First-principles data

| Formula | Space group | System | Theory | Remark | top zone-centre optical mode [cm^-1] | experiment |
|---|---|---|---|---|---|---|
| SrAu₂O₄ | I4₁/a, #88 | - | r²SCAN | without LO-TO splitting | 624 | - |
| wurtzite GaN | P63mc | +6.75% shear strain between [1-100] and [11-20] | Stillinger-Weber (force field) | without LO-TO splitting | 867 | unstrained GaN (P63mc): highest zone-centre phonon 692 cm⁻¹ (300 K, inelastic x-ray scattering) |
| Cs₃Y₂Br₉ | R3̄c, #167 | - | r2SCAN+rVV10 | without LO-TO splitting | 227 | - |
| LaAu₄Ag₂ | I4/mmm, #139 | - | PET-MAD-S 1.6 (machine-learned potential) | without LO-TO splitting | 197 | - |
| CuAu-type copper indium sulfide | - | (100) plane strained biaxially by +3% | LDA | without LO-TO splitting | 300 | unstrained CuInS2 (I-42d): highest zone-centre phonon 328 cm⁻¹ (infrared spectroscopy) |
| CaZrNb₂B₈ | Immm, #71 | - | r²SCAN | without LO-TO splitting | 790 | - |
| Li₁₀PbSi₂O₁₀ | C2/m, #12 | - | r²SCAN | without LO-TO splitting | 990 | - |
| RhAsSe | P213 | - | PBEsol | without LO-TO splitting | 277 | - |